DFT results

lanthanum copper antimonide (LaCuSb) (space group I4_1md, #109); r2SCAN; volume 24.9 Å³/atom
AgCuBi2S2Te2 (space group C2); r2SCAN+D4; volume 29.3 Å³/atom
MoSBr (space group F-43m); r2SCAN; volume 21.0 Å³/atom
calcium zirconium oxide (CaZrO3) (space group R-3c, #167); rigid-ion Morse (force field); volume 13.3 Å³/atom; vs expt.: CaZrO3 (Pm-3m): volume 12.99 Å³/atom (diffraction)
MnPtZnGa intermetallic (space group I-4m2, #119); r2SCAN; volume 14.3 Å³/atom
cesium europium chloride (CsEu2Cl5) (space group I4/mcm, #140); r2SCAN+rVV10; volume 28.9 Å³/atom
La4Co2ZnCd2 intermetallic (space group Pm, #6), (001) biaxial strain, ε = -1.5%; PBEsol; volume 23.3 Å³/atom
lithium nickel indium oxide (Li3NiIn2O6) (space group C2/m, #12); r2SCAN+U; volume 10.1 Å³/atom
double perovskite Ba2ZnWO6; r2SCAN; volume 13.5 Å³/atom; vs expt.: volume 13.37 Å³/atom (diffraction)
Cd2Pb2SeTe3 (space group Amm2); r2SCAN; volume 39.4 Å³/atom
ErOBr (space group P4/nmm, #129); r2SCAN+rVV10; volume 19.6 Å³/atom
C12H14O3 (space group P-1, #2); r2SCAN+rVV10; volume 8.7 Å³/atom
rock-salt MgO, non-spin-polarized; r2SCAN+U+rVV10; volume 9.2 Å³/atom; vs expt.: MgO (Fm-3m): volume 9.34 Å³/atom (diffraction)
Zr12Zn3In intermetallic (space group P4/mmm, #123); r2SCAN; volume 20.9 Å³/atom
Ba4Sr3Ca2 intermetallic (space group C2/m, #12); r2SCAN; volume 57.7 Å³/atom
CdSiN2 (space group I-42d, #122); PET-MAD-S 1.6 (machine-learned potential); volume 11.8 Å³/atom